r2SCAN run on MgTi2S4 in C2/m, no. 12 finished: C11 = 122 GPa, C12 = 34.5 GPa, C13 = 47.5 GPa, C22 = 154 GPa, C23 = 41.9 GPa, C33 = 138 GPa
r2SCAN run on α-NbPd3 finished: unscreened Drude plasma energy = 4.52 eV, smallest eigenvalue of the unscreened plasma frequency tensor = 3.60 eV, lowest-energy plasmon = 9.07 eV, onset of interband transitions = 0.30 eV, solar absorptance αs (opaque) = 43 %, VLT (10 nm film) = 14 %
r2SCAN run on CeCr4Al8 in I4/mmm, no. 139 finished: density of states at the Fermi energy = 0.35 per eV per atom
r2SCAN run on HoCo3B2 in P6/mmm, no. 191 finished: shear modulus G = 142 GPa, Young's modulus of elasticity = 348 GPa, lateral contraction ratio ν = 0.23, D_calc = 9.46 g cm⁻³, K = 212 GPa, universal anisotropy index A^U = 0.09
r2SCAN run on Fe6CoAl in P4/mmm, no. 123 finished: C11 = 330 GPa, C12 = 50.4 GPa, C13 = 142 GPa, C33 = 238 GPa, C44 = 131 GPa, C66 = 51.9 GPa
r2SCAN run on amorphous Si57Mg43 oxynitride with 40% N (remark: a learned potential made the glass) finished: ε(0) = 7.909
r2SCAN+rVV10 run on amorphous (SiO2)0.56(CaO)0.341(P2O5)0.099 (remark: a learned potential made the glass) finished: Cahill–Pohl κ_min at 300 K = 0.95 W/m-K, Cahill-Pohl minimum thermal conductivity at high temperature = 1.1 W/m-K, longitudinal sound velocity = 5.21 km s⁻¹, shear wave speed = 2.97 km s⁻¹
r2SCAN+U run on Cu3TiO4 in P2/m, no. 10 finished: electron mass 29° off the a-axis = 2.5 m0, b-axis electron effective mass = 2.6 m0, electron effective mass along a direction 29° from the reciprocal axis c* = 5.8 m0
r2SCAN run on VMn4Ru in C2, no. 5 finished: Ru quadrupolar coupling constant CQ (absolute value) = 37.0 MHz, highest nuclear quadrupole resonance frequency of ruthenium = 11.1 MHz
r2SCAN+rVV10 shifted to the HSE06 gap run on C24H30N6O6S4 in P-1, no. 2 finished: n∞ = 1.77, ε_inf = 3.13, index of refraction at 589 nm = 1.83, double refraction at long wavelengths = 0.243, birefringence (λ = 589 nm) = 0.309, Abbe number Vd = 16
r2SCAN+U run on nickel orthotitanate in Fd-3m, no. 227 finished: calculated smallest direct gap = 3.61 eV
r2SCAN run on TiRuTe in F-43m, no. 216, in the unit cell of TiFeTe (remark: without LO-TO splitting) finished: highest-frequency Γ mode without LO–TO splitting = 302 cm⁻¹
r2SCAN run on CaLaCu2Ge4 in Amm2, no. 38 finished: Drude plasma frequency = 4.03 eV, Fermi velocity vF (rms) = 6.50 ×10⁵ m/s, bulk resistivity × electron mean free path = 20.9 ×10⁻¹⁶ Ω m², plasma frequency along the direction where it is lowest = 2.84 eV, ωp,max = 4.54 eV, ρ0λ along the best axis = 17.2 ×10⁻¹⁶ Ω m²
PBEsol run on Sr2YSbO6 in C2/m, no. 12 finished: incompressibility = 143 GPa
r2SCAN run on SrAg2S2 in P-3m1, no. 164 finished: upper limit of the phonon spectrum = 275 cm⁻¹, phonon band center = 134 cm⁻¹, Debye temperature from the mean phonon frequency = 257 K, maximum phonon gap width Δω_max = 23 cm⁻¹, ZPE = 24.9 meV/atom, cv at 298 K = 0.325 J/(g K)
r2SCAN run on Li3NbO4 in I-43m finished: B/G ratio = 1.61, vl = 6.91 km s⁻¹, sound velocity vT (shear mode) = 4.03 km s⁻¹, vm = 4.47 km s⁻¹, Debye temperature = 633 K, κL,min = 1.9 W/m-K
r2SCAN run on ilmenite-type zinc tin trioxide in R-3, no. 148 finished: Vzz(Zn) = 3.57 ×10²¹ V/m², (Vxx − Vyy)/Vzz at the Zn site = 0.00, Zn quadrupolar coupling constant CQ (absolute value) = 10.5 MHz, highest nuclear quadrupole resonance frequency of zinc = 3.16 MHz, Vzz(Sn) = 4.83 ×10²¹ V/m², (Vxx − Vyy)/Vzz at the Sn site = 0.00
r2SCAN run on YScAg2Sn2 in P3m1 finished: Drude plasma frequency = 1.82 eV, Fermi velocity vF (rms) = 4.40 ×10⁵ m/s, bulk resistivity × electron mean free path = 72.1 ×10⁻¹⁶ Ω m², plasma frequency along the direction where it is lowest = 1.29 eV, ωp,max = 2.04 eV, ρ0λ along the best axis = 59.5 ×10⁻¹⁶ Ω m²
SOGGA run on TiNiSi in P63mc finished: volume = 13.0 A^3/atom; vs experiment: TiNiSi (Pnma): volume = 13.19 Å³/atom (diffraction)
r2SCAN run on TiNbMoN3 in R3c, no. 161 finished: incompressibility = 325 GPa
PET-MAD-S 1.6+D3(BJ) (machine-learned potential) run on ZnTeMoO6 in P21212, sheet, 2 layers finished: cleavage energy = 0.57 J/m^2
r2SCAN run on Cr4SnS8 in F-43m finished: calculated smallest direct gap = 0.52 eV, calculated band gap with SOC = 0.34 eV
r2SCAN run on LaNi2Cu3 in P6/mmm, no. 191 finished: average partial charge on lanthanum by Bader partitioning = 1.42 e, average partial charge on nickel by Bader partitioning = -0.34 e, average partial charge on copper by Bader partitioning = -0.25 e
HSE06 run on Rb3Pb2NpS6 in C2/m, no. 12 finished: calculated smallest direct gap = 1.43 eV